Simulation summary

r2SCAN+rVV10 run on Mg2 P2 Se6 in #148 finished: volume = 24 Å³ per atom [experimental value: volume = 23.91 Å³/atom (diffraction)]
GGA-PBEsol run on cesium sodium cadmium oxide (CsNaCdO2) in #12 finished: volume = 19 Å³ per atom
PET-OMat-S (machine-learned potential) run on Bi1 In1 S3 Se2 Sn2 in #8 finished: volume = 28 Å³ per atom
r²SCAN run on ordered KCl0.5Br0.5 in #123 finished: volume = 34 Å³ per atom
GGA-PBEsol run on Ti3AlC in Pm-3m, +0.75% uniaxial strain along [110] finished: volume = 14 Å³ per atom
r²SCAN run on Pb4 Se3 Sn1 Te2 in #160, -1.5% isotropic strain within the (11-20) plane finished: volume = 31 Å³ per atom
r²SCAN run on Y6ScAlN8 in P2/m finished: volume = 13 Å³ per atom
GGA-PBEsol run on ordered Ti3Te0.5S0.5 in #38, 0% unlike-species pairs, Amm2 ordering finished: volume = 16 Å³ per atom